DFT results

Sc4Ni2PtCu (R-3m) was studied in r2SCAN meta-GGA, where its Drude plasma energy ħΩ_p equals 4.38 eV, its root-mean-square Fermi velocity equals 4.73 ×10⁵ m/s, its resistivity–mean free path product (ρλ) equals 12.9 ×10⁻¹⁶ Ω m², its minimum plasma frequency equals 4.32 eV, its largest intraband plasma frequency equals 4.49 eV and its best-axis ρλ equals 12.5 ×10⁻¹⁶ Ω m².
Within r2SCAN meta-GGA, ErZrSb (I4/mmm) is found to have a Drude plasma energy ħΩ_p of 3.28 eV, a root-mean-square Fermi velocity of 3.30 ×10⁵ m/s, a resistivity–mean free path product (ρλ) of 17.1 ×10⁻¹⁶ Ω m², a minimum plasma frequency of 2.73 eV, a largest intraband plasma frequency of 3.52 eV and a best-axis ρλ of 14.9 ×10⁻¹⁶ Ω m².
Within r²SCAN+U+rVV10, K$_{3}$AgMn$_{2}$Br$_{9}$ (P-3m1, trigonal) is found to have a Drude plasma energy ħΩ_p of 1.60 eV, a root-mean-square Fermi velocity of 4.62 ×10⁵ m/s, a resistivity–mean free path product (ρλ) of 95.0 ×10⁻¹⁶ Ω m², a minimum plasma frequency of 1.58 eV, a largest intraband plasma frequency of 1.61 eV and a best-axis ρλ of 92.8 ×10⁻¹⁶ Ω m².
Zr5AgIn4 (P4/mmm) was studied in r2SCAN meta-GGA, where its Drude plasma energy ħΩ_p equals 3.87 eV, its root-mean-square Fermi velocity equals 4.74 ×10⁵ m/s, its resistivity–mean free path product (ρλ) equals 16.6 ×10⁻¹⁶ Ω m², its minimum plasma frequency equals 2.32 eV, its largest intraband plasma frequency equals 4.44 eV and its best-axis ρλ equals 12.7 ×10⁻¹⁶ Ω m².
Within r2SCAN meta-GGA, Fe$_{2}$Rh$_{2}$Pt$_{5}$ (Fmmm, orthorhombic) is found to have a Drude plasma energy ħΩ_p of 5.37 eV, a root-mean-square Fermi velocity of 4.75 ×10⁵ m/s, a resistivity–mean free path product (ρλ) of 9.22 ×10⁻¹⁶ Ω m², a minimum plasma frequency of 4.72 eV, a largest intraband plasma frequency of 5.85 eV and a best-axis ρλ of 7.71 ×10⁻¹⁶ Ω m².
BaMgPt (P4/nmm, tetragonal) was studied in r2SCAN meta-GGA, where its Drude plasma energy ħΩ_p equals 3.21 eV, its root-mean-square Fermi velocity equals 6.29 ×10⁵ m/s, its resistivity–mean free path product (ρλ) equals 31.4 ×10⁻¹⁶ Ω m², its minimum plasma frequency equals 2.43 eV, its largest intraband plasma frequency equals 3.54 eV and its best-axis ρλ equals 26.7 ×10⁻¹⁶ Ω m².
Within r2SCAN meta-GGA, CaGa2Al (Cmcm) is found to have a Drude plasma energy ħΩ_p of 4.68 eV, a root-mean-square Fermi velocity of 7.11 ×10⁵ m/s, a resistivity–mean free path product (ρλ) of 17.5 ×10⁻¹⁶ Ω m², a minimum plasma frequency of 4.22 eV, a largest intraband plasma frequency of 4.92 eV and a best-axis ρλ of 15.9 ×10⁻¹⁶ Ω m².
Within r2SCAN meta-GGA, MgPt3Zn2 (P4/mmm) is found to have a Drude plasma energy ħΩ_p of 6.94 eV, a root-mean-square Fermi velocity of 11.6 ×10⁵ m/s, a resistivity–mean free path product (ρλ) of 12.4 ×10⁻¹⁶ Ω m², a minimum plasma frequency of 6.76 eV, a largest intraband plasma frequency of 7.28 eV and a best-axis ρλ of 11.2 ×10⁻¹⁶ Ω m².
Within r2SCAN meta-GGA, Sr$_{2}$AuIn (P2$_{1}$/m, monoclinic) is found to have a Drude plasma energy ħΩ_p of 3.26 eV, a root-mean-square Fermi velocity of 4.48 ×10⁵ m/s, a resistivity–mean free path product (ρλ) of 23.5 ×10⁻¹⁶ Ω m², a minimum plasma frequency of 1.99 eV, a largest intraband plasma frequency of 4.82 eV and a best-axis ρλ of 11.2 ×10⁻¹⁶ Ω m².
Within r2SCAN meta-GGA, SrCoPH (P4/nmm, tetragonal) is found to have a Drude plasma energy ħΩ_p of 3.42 eV, a root-mean-square Fermi velocity of 5.49 ×10⁵ m/s, a resistivity–mean free path product (ρλ) of 23.2 ×10⁻¹⁶ Ω m², a minimum plasma frequency of 0.34 eV, a largest intraband plasma frequency of 4.18 eV and a best-axis ρλ of 15.5 ×10⁻¹⁶ Ω m².
Within r2SCAN meta-GGA, MgRh$_{2}$Pt (Imma, orthorhombic) is found to have a Drude plasma energy ħΩ_p of 6.20 eV, a root-mean-square Fermi velocity of 5.06 ×10⁵ m/s, a resistivity–mean free path product (ρλ) of 7.10 ×10⁻¹⁶ Ω m², a minimum plasma frequency of 5.39 eV, a largest intraband plasma frequency of 7.11 eV and a best-axis ρλ of 5.65 ×10⁻¹⁶ Ω m².
Ti$_{3}$IrSe$_{6}$ (R-3, rhombohedral) was studied in r2SCAN meta-GGA, where its Drude plasma energy ħΩ_p equals 2.39 eV, its root-mean-square Fermi velocity equals 2.72 ×10⁵ m/s, its resistivity–mean free path product (ρλ) equals 24.8 ×10⁻¹⁶ Ω m², its minimum plasma frequency equals 2.07 eV, its largest intraband plasma frequency equals 2.53 eV and its best-axis ρλ equals 21.9 ×10⁻¹⁶ Ω m².
Eu$_{4}$Sb$_{2}$O (I4/mmm, tetragonal) was studied in r²SCAN+rVV10, where its Drude plasma energy ħΩ_p equals 0.49 eV, its root-mean-square Fermi velocity equals 2.06 ×10⁵ m/s, its resistivity–mean free path product (ρλ) equals 454 ×10⁻¹⁶ Ω m², its minimum plasma frequency equals 0.46 eV, its largest intraband plasma frequency equals 0.53 eV and its best-axis ρλ equals 430 ×10⁻¹⁶ Ω m².
Within r2SCAN meta-GGA, Y$_{4}$CuAl$_{3}$ (P4/mmm, tetragonal) is found to have a Drude plasma energy ħΩ_p of 3.08 eV, a root-mean-square Fermi velocity of 3.78 ×10⁵ m/s, a resistivity–mean free path product (ρλ) of 23.1 ×10⁻¹⁶ Ω m², a minimum plasma frequency of 2.96 eV, a largest intraband plasma frequency of 3.14 eV and a best-axis ρλ of 22.5 ×10⁻¹⁶ Ω m².
Within r2SCAN meta-GGA, Gd$_{2}$MgGe$_{2}$ (P4/mbm, tetragonal) is found to have a Drude plasma energy ħΩ_p of 2.05 eV, a root-mean-square Fermi velocity of 4.31 ×10⁵ m/s, a resistivity–mean free path product (ρλ) of 52.1 ×10⁻¹⁶ Ω m², a minimum plasma frequency of 1.61 eV, a largest intraband plasma frequency of 2.73 eV and a best-axis ρλ of 28.8 ×10⁻¹⁶ Ω m².
Within r2SCAN meta-GGA, Ti4Ga5Al (P4/m) is found to have a Drude plasma energy ħΩ_p of 3.64 eV, a root-mean-square Fermi velocity of 3.75 ×10⁵ m/s, a resistivity–mean free path product (ρλ) of 15.1 ×10⁻¹⁶ Ω m², a minimum plasma frequency of 3.07 eV, a largest intraband plasma frequency of 3.89 eV and a best-axis ρλ of 14.0 ×10⁻¹⁶ Ω m².
Zr$_{2}$VPd (P4/mmm, tetragonal) was studied in r2SCAN meta-GGA, where its Drude plasma energy ħΩ_p equals 3.03 eV, its root-mean-square Fermi velocity equals 2.88 ×10⁵ m/s, its resistivity–mean free path product (ρλ) equals 16.3 ×10⁻¹⁶ Ω m², its minimum plasma frequency equals 2.60 eV, its largest intraband plasma frequency equals 3.23 eV and its best-axis ρλ equals 14.3 ×10⁻¹⁶ Ω m².
Within r2SCAN meta-GGA, Sr$_{2}$MgGa$_{2}$ (C2/m, monoclinic) is found to have a Drude plasma energy ħΩ_p of 2.77 eV, a root-mean-square Fermi velocity of 3.46 ×10⁵ m/s, a resistivity–mean free path product (ρλ) of 24.2 ×10⁻¹⁶ Ω m², a minimum plasma frequency of 2.09 eV, a largest intraband plasma frequency of 3.08 eV and a best-axis ρλ of 19.3 ×10⁻¹⁶ Ω m².
Within r²SCAN+rVV10, Tl$_{2}$InSe$_{3}$ (C2/c, monoclinic) is found to have a Drude plasma energy ħΩ_p of 2.94 eV, a root-mean-square Fermi velocity of 5.37 ×10⁵ m/s, a resistivity–mean free path product (ρλ) of 32.3 ×10⁻¹⁶ Ω m², a minimum plasma frequency of 1.42 eV, a largest intraband plasma frequency of 3.82 eV and a best-axis ρλ of 19.9 ×10⁻¹⁶ Ω m².
Within r2SCAN meta-GGA, Zr$_{2}$Se$_{3}$ (Cc, monoclinic) is found to have a Drude plasma energy ħΩ_p of 2.79 eV, a root-mean-square Fermi velocity of 3.79 ×10⁵ m/s, a resistivity–mean free path product (ρλ) of 24.5 ×10⁻¹⁶ Ω m², a minimum plasma frequency of 1.11 eV, a largest intraband plasma frequency of 3.41 eV and a best-axis ρλ of 17.2 ×10⁻¹⁶ Ω m².
Within r2SCAN meta-GGA, ScNi$_{2}$In$_{2}$ (P4/nmm, tetragonal) is found to have a Drude plasma energy ħΩ_p of 3.91 eV, a root-mean-square Fermi velocity of 4.32 ×10⁵ m/s, a resistivity–mean free path product (ρλ) of 14.6 ×10⁻¹⁶ Ω m², a minimum plasma frequency of 2.09 eV, a largest intraband plasma frequency of 4.55 eV and a best-axis ρλ of 10.8 ×10⁻¹⁶ Ω m².
Ag$_{5}$AsSe$_{6}$ (C2/m, monoclinic) was studied in r2SCAN meta-GGA, where its Drude plasma energy ħΩ_p equals 3.38 eV, its root-mean-square Fermi velocity equals 4.21 ×10⁵ m/s, its resistivity–mean free path product (ρλ) equals 19.3 ×10⁻¹⁶ Ω m², its minimum plasma frequency equals 3.13 eV, its largest intraband plasma frequency equals 3.55 eV and its best-axis ρλ equals 17.8 ×10⁻¹⁶ Ω m².
YScCu3 (Cmcm) was studied in r2SCAN meta-GGA, where its Drude plasma energy ħΩ_p equals 3.98 eV, its root-mean-square Fermi velocity equals 3.97 ×10⁵ m/s, its resistivity–mean free path product (ρλ) equals 13.3 ×10⁻¹⁶ Ω m², its minimum plasma frequency equals 3.00 eV, its largest intraband plasma frequency equals 4.94 eV and its best-axis ρλ equals 8.81 ×10⁻¹⁶ Ω m².
Within r2SCAN meta-GGA, TiTa$_{6}$Sn (Amm2, orthorhombic) is found to have a Drude plasma energy ħΩ_p of 4.12 eV, a root-mean-square Fermi velocity of 3.48 ×10⁵ m/s, a resistivity–mean free path product (ρλ) of 11.3 ×10⁻¹⁶ Ω m², a minimum plasma frequency of 3.43 eV, a largest intraband plasma frequency of 5.17 eV and a best-axis ρλ of 7.28 ×10⁻¹⁶ Ω m².
TaNbSn$_{4}$ (I4/mcm, tetragonal) was studied in r2SCAN meta-GGA, where its Drude plasma energy ħΩ_p equals 3.53 eV, its root-mean-square Fermi velocity equals 5.07 ×10⁵ m/s, its resistivity–mean free path product (ρλ) equals 21.0 ×10⁻¹⁶ Ω m², its minimum plasma frequency equals 3.46 eV, its largest intraband plasma frequency equals 3.57 eV and its best-axis ρλ equals 20.1 ×10⁻¹⁶ Ω m².
SrAg$_{2}$In$_{2}$ (I4/mmm, tetragonal) was studied in r2SCAN meta-GGA, where its Drude plasma energy ħΩ_p equals 6.03 eV, its root-mean-square Fermi velocity equals 8.71 ×10⁵ m/s, its resistivity–mean free path product (ρλ) equals 12.3 ×10⁻¹⁶ Ω m², its minimum plasma frequency equals 4.90 eV, its largest intraband plasma frequency equals 6.52 eV and its best-axis ρλ equals 10.6 ×10⁻¹⁶ Ω m².
Within r2SCAN meta-GGA, Y3Sc2 (R-3m) is found to have a Drude plasma energy ħΩ_p of 2.19 eV, a root-mean-square Fermi velocity of 2.24 ×10⁵ m/s, a resistivity–mean free path product (ρλ) of 24.6 ×10⁻¹⁶ Ω m², a minimum plasma frequency of 1.31 eV, a largest intraband plasma frequency of 2.52 eV and a best-axis ρλ of 18.8 ×10⁻¹⁶ Ω m².
Within r2SCAN meta-GGA, Hf$_{2}$ZrCu$_{9}$ (R-3m, rhombohedral) is found to have a Drude plasma energy ħΩ_p of 3.57 eV, a root-mean-square Fermi velocity of 3.14 ×10⁵ m/s, a resistivity–mean free path product (ρλ) of 13.0 ×10⁻¹⁶ Ω m², a minimum plasma frequency of 3.01 eV, a largest intraband plasma frequency of 3.82 eV and a best-axis ρλ of 10.8 ×10⁻¹⁶ Ω m².
Within r2SCAN meta-GGA, MgNi$_{3}$C (Pm-3m, cubic) is found to have a Drude plasma energy ħΩ_p of 3.51 eV, a root-mean-square Fermi velocity of 2.08 ×10⁵ m/s, a resistivity–mean free path product (ρλ) of 12.0 ×10⁻¹⁶ Ω m² and a current spin polarization of 12 %. As measured, it has a plasma energy of 2.11 eV (polycrystal, 300 K, Drude-Lorentz fit to infrared conductivity).
MgZrP$_{2}$ (R-3m, rhombohedral) was studied in r2SCAN meta-GGA, where its Drude plasma energy ħΩ_p equals 2.47 eV, its root-mean-square Fermi velocity equals 5.48 ×10⁵ m/s, its resistivity–mean free path product (ρλ) equals 45.2 ×10⁻¹⁶ Ω m², its minimum plasma frequency equals 2.29 eV, its largest intraband plasma frequency equals 2.55 eV and its best-axis ρλ equals 42.7 ×10⁻¹⁶ Ω m².
Co$_{3}$GeSi$_{2}$ (P6/mmm, hexagonal) was studied in r2SCAN meta-GGA, where its Drude plasma energy ħΩ_p equals 5.27 eV, its root-mean-square Fermi velocity equals 6.78 ×10⁵ m/s, its resistivity–mean free path product (ρλ) equals 12.3 ×10⁻¹⁶ Ω m², its minimum plasma frequency equals 2.38 eV, its largest intraband plasma frequency equals 8.48 eV and its best-axis ρλ equals 4.89 ×10⁻¹⁶ Ω m².
Ti$_{2}$Pd$_{2}$In (P4$_{2}$/mnm, tetragonal) was studied in r2SCAN meta-GGA, where its Drude plasma energy ħΩ_p equals 2.77 eV, its root-mean-square Fermi velocity equals 2.78 ×10⁵ m/s, its resistivity–mean free path product (ρλ) equals 18.6 ×10⁻¹⁶ Ω m², its minimum plasma frequency equals 2.12 eV, its largest intraband plasma frequency equals 3.75 eV and its best-axis ρλ equals 10.5 ×10⁻¹⁶ Ω m².